Q: What does r²SCAN give for Ni₂CaSi (P6₃/mmc)?
A: The highest phonon frequency is 406 cm-1, the mean phonon frequency is 206 cm-1, the Debye temperature of the mean phonon frequency is 395 K, the widest phonon gap is 73 cm-1, the zero point energy is 38.3 meV/atom and the isochoric specific heat at 298 K is 0.489 J/(g K).

Task: estimate the r²SCAN result for HfSe₂O₆ (P2₁/c).
Answer: highest phonon frequency 938 cm-1, mean phonon frequency 361 cm-1, Debye temperature of the mean phonon frequency 692 K, widest phonon gap 170 cm-1, zero point energy 67.1 meV/atom and isochoric specific heat at 298 K 0.392 J/(g K)

Q: What does r²SCAN give for Re₃Ba₅O₁₅Cl (P6₃cm)?
A: The highest phonon frequency is 942 cm-1, the highest longitudinal phonon frequency at gamma is 942 cm-1, the mean phonon frequency is 325 cm-1, the Debye temperature of the mean phonon frequency is 623 K, the widest phonon gap is 121 cm-1 and the zero point energy is 60.4 meV/atom.

Task: estimate the r²SCAN result for PdZnSr₃O₆ (R3̄c).
Answer: highest phonon frequency 640 cm-1, highest longitudinal phonon frequency at gamma 640 cm-1, mean phonon frequency 288 cm-1, Debye temperature of the mean phonon frequency 552 K, widest phonon gap 54 cm-1 and zero point energy 53.5 meV/atom

Task: estimate the r2SCAN+rVV10 result for Cd2SnGeAs4 (I-4) (remark: may be too low, without LO-TO splitting).
Answer: highest phonon frequency 265 cm-1

Task: estimate the r2SCAN+rVV10 result for Bi₂SeS₂ (R3̄m).
Answer: highest phonon frequency 259 cm-1, mean phonon frequency 131 cm-1, Debye temperature of the mean phonon frequency 251 K, widest phonon gap 0 cm-1, zero point energy 24.4 meV/atom and isochoric specific heat at 298 K 0.213 J/(g K)

Task: estimate the r²SCAN result for Gd2GeO5 (C2/c).
Answer: highest phonon frequency 848 cm-1, highest longitudinal phonon frequency at gamma 844 cm-1, mean phonon frequency 338 cm-1, Debye temperature of the mean phonon frequency 648 K, widest phonon gap 118 cm-1 and zero point energy 62.9 meV/atom

Q: What does r²SCAN give for ordered Hg₀.₅Zn₀.₅O (Pna2₁)?
A: The highest phonon frequency is 693 cm-1, the highest longitudinal phonon frequency at gamma is 693 cm-1, the mean phonon frequency is 268 cm-1, the Debye temperature of the mean phonon frequency is 515 K, the widest phonon gap is 161 cm-1 and the zero point energy is 49.9 meV/atom.

Task: estimate the r²SCAN result for Ti₂Ca₃O₇ (Cmc2₁).
Answer: highest phonon frequency 805 cm-1, mean phonon frequency 339 cm-1, Debye temperature of the mean phonon frequency 650 K, widest phonon gap 45 cm-1, zero point energy 63.1 meV/atom and isochoric specific heat at 298 K 0.719 J/(g K)

Task: estimate the r²SCAN result for γ''-Ni₃Nb.
Answer: highest phonon frequency 264 cm-1, mean phonon frequency 192 cm-1, Debye temperature of the mean phonon frequency 368 K, widest phonon gap 0 cm-1, zero point energy 35.6 meV/atom and isochoric specific heat at 298 K 0.344 J/(g K)

Task: estimate the r²SCAN result for AgCu₇ (P4/mmm).
Answer: highest phonon frequency 251 cm-1, mean phonon frequency 159 cm-1, Debye temperature of the mean phonon frequency 305 K, widest phonon gap 0 cm-1, zero point energy 29.6 meV/atom and isochoric specific heat at 298 K 0.342 J/(g K)

Task: estimate the r²SCAN result for AgCsH₂ (I4̄2d).
Answer: highest phonon frequency 1480 cm-1, mean phonon frequency 372 cm-1, Debye temperature of the mean phonon frequency 713 K, widest phonon gap 874 cm-1, zero point energy 69.1 meV/atom and isochoric specific heat at 298 K 0.319 J/(g K)

Task: estimate the r2SCAN+U result for BiFeTaO6 (P42nm) (remark: has imaginary modes; may be too low, without LO-TO splitting).
Answer: highest phonon frequency 780 cm-1

Task: estimate the r²SCAN result for AgGaAl4S8 (P-42m).
Answer: highest phonon frequency 517 cm-1, mean phonon frequency 261 cm-1, Debye temperature of the mean phonon frequency 500 K, widest phonon gap 10 cm-1, zero point energy 48.5 meV/atom and isochoric specific heat at 298 K 0.552 J/(g K)

Q: What does r²SCAN give for 12R-AlNaCs₂F₆?
A: The highest phonon frequency is 636 cm-1, the highest longitudinal phonon frequency at gamma is 636 cm-1, the mean phonon frequency is 250 cm-1, the Debye temperature of the mean phonon frequency is 480 K, the widest phonon gap is 105 cm-1 and the zero point energy is 46.5 meV/atom.

Task: estimate the r²SCAN result for BiCa₂H (P4/nmm).
Answer: highest phonon frequency 1019 cm-1, highest longitudinal phonon frequency at gamma 1018 cm-1, mean phonon frequency 297 cm-1, Debye temperature of the mean phonon frequency 570 K, widest phonon gap 431 cm-1 and zero point energy 55.2 meV/atom

Task: estimate the r²SCAN result for Ba₃Te₂O₉ (P6₃/mmc).
Answer: highest phonon frequency 764 cm-1, mean phonon frequency 322 cm-1, Debye temperature of the mean phonon frequency 618 K, widest phonon gap 62 cm-1, zero point energy 59.9 meV/atom and isochoric specific heat at 298 K 0.340 J/(g K)

Q: What does r²SCAN give for hollandite Ru₆BaO₁₂ (P4/n) (remark: may be too low, without LO-TO splitting)?
A: The highest phonon frequency is 711 cm-1.

Q: What does r²SCAN give for Al₂Ba₃F₁₂ (Pnnm)?
A: The highest phonon frequency is 701 cm-1, the highest longitudinal phonon frequency at gamma is 701 cm-1, the mean phonon frequency is 283 cm-1, the Debye temperature of the mean phonon frequency is 543 K, the widest phonon gap is 34 cm-1 and the zero point energy is 52.7 meV/atom.

Task: estimate the r²SCAN result for Au₂CuF₈ (P2₁/c).
Answer: highest phonon frequency 638 cm-1, highest longitudinal phonon frequency at gamma 638 cm-1, mean phonon frequency 276 cm-1, Debye temperature of the mean phonon frequency 529 K, widest phonon gap 88 cm-1 and zero point energy 51.3 meV/atom

Task: estimate the r²SCAN result for ScRh3C (Pm-3m) (remark: may be too low, without LO-TO splitting).
Answer: highest phonon frequency 680 cm-1

Task: estimate the r2SCAN+rVV10 result for Sb2Se3 (P21/c).
Answer: highest phonon frequency 234 cm-1, mean phonon frequency 121 cm-1, Debye temperature of the mean phonon frequency 231 K, widest phonon gap 26 cm-1, zero point energy 22.4 meV/atom and isochoric specific heat at 298 K 0.251 J/(g K)
Experimentally, Sb2Se3 (Pnma) has a Debye temperature of 177.1 K (calorimetric, PPMS relaxation calorimetry).

Task: estimate the r²SCAN result for Sc₂SeS₂ (Immm).
Answer: highest phonon frequency 414 cm-1, highest longitudinal phonon frequency at gamma 414 cm-1, mean phonon frequency 206 cm-1, Debye temperature of the mean phonon frequency 394 K, widest phonon gap 0 cm-1 and zero point energy 38.2 meV/atom

Task: estimate the r²SCAN result for Sr2CaWO6 (P21/c).
Answer: highest phonon frequency 817 cm-1, mean phonon frequency 316 cm-1, Debye temperature of the mean phonon frequency 605 K, widest phonon gap 86 cm-1, zero point energy 58.7 meV/atom and isochoric specific heat at 298 K 0.404 J/(g K)